DFT results

[r2SCAN] scheelite-type CaMoO4 (I41/a), -1.5% uniaxial strain along [110] (remark: without LO-TO splitting): highest zone-center phonon = 897 cm-1 [expt.: unstrained CaMoO4 (scheelite, I41/a): highest zone-centre phonon 880 cm⁻¹ (powder, Raman)]
[r2SCAN] O₁₁Ru₄Sr₄ (P1) (remark: without LO-TO splitting): highest zone-center phonon = 679 cm-1